DFT results

NaSrMg2Rh (space group P21/m)
functional: a learned potential, on a structure that the potential relaxed and DFT didn't
volume of the MLFF-optimized structure without DFT optimization: 27.23 Å³/atom
E_f (MLIP energy and geometry, not DFT-relaxed): -0.187 eV per atom
energy relative to competing phases from a machine-learning potential, on a geometry optimized with the potential but not with DFT: 59 meV atom⁻¹

In1 Te1 (space group #225), under an applied pressure of 3 GPa
functional: LDA
atomic volume: 26.7 Å³/atom
expt.: In1 Te1 (Fm-3m) at ambient pressure: volume = 29.22 Å³/atom (diffraction)

Li2CaMgBi2 (space group P-4m2)
functional: r2SCAN
enthalpy of formation: -0.68 eV per atom

CuGa2SbTe2 (space group I-4m2)
functional: r2SCAN
enthalpy of formation: -0.30 eV per atom

ThCH (space group C2/m)
functional: r2SCAN
calculated density: 9.16 g/cc
atomization energy per atom: 5.84 eV per atom
total DOS at the Fermi energy: 0.30 per eV per atom

corundum-type Ti2O3 (space group #167)
functional: PBE
bulk elastic modulus: 212 GPa
expt.: bulk modulus = 207.6 GPa (adiabatic)

Cu1 I2 K1 (space group #140)
functional: r²SCAN+rVV10
calculated energy band gap: 2.91 eV

F7 Mg2 Y1 (space group #162)
functional: r2SCAN
total magnetic moment per atom: 0.00 μB/atom